Simulation summary

[r²SCAN] L21 Ru2NbAl: V/N = 14.6 Å³ per atom [expt.: volume 14.43 Å³/atom (diffraction)]
[PET-OMAD-S (machine-learned potential)] B1 sodium bromide: V/N = 26.1 Å³ per atom [expt.: volume 26.65 Å³/atom (305 K, diffraction)]
[r²SCAN] L10 PtZn [P4/mmm]: V/N = 14.2 Å³ per atom [expt.: volume 14.40 Å³/atom (diffraction)]
[r²SCAN] Mo2Ti3N5 [I4/mmm]: V/N = 9.8 Å³ per atom
[PET-OMAD-S (machine-learned potential)] B1 thallium chloride: V/N = 31.7 Å³ per atom [expt.: TlCl (Pm-3m): volume 29.68 Å³/atom (diffraction)]
[r²SCAN] Pb2TmSbO6 [R-3]: V/N = 14.1 Å³ per atom
[PBEsol] tetranickel nitride [Pm-3m, cubic]: V/N = 9.9 Å³ per atom
[r2SCAN+rVV10] Al3SbSe4 [P21/m]: V/N = 26.1 Å³ per atom
[r2SCAN+rVV10] BaPoO3 [R3c, rhombohedral]: V/N = 17.1 Å³ per atom
[LDA] CaGa2 [R-3m, rhombohedral]: V/N = 22.7 Å³ per atom
[r2SCAN+rVV10] KAuMoO4 [Cmcm]: V/N = 19.1 Å³ per atom
[r2SCAN+U] LiFeSiO4 [Pna2_1, orthorhombic]: V/N = 12.2 Å³ per atom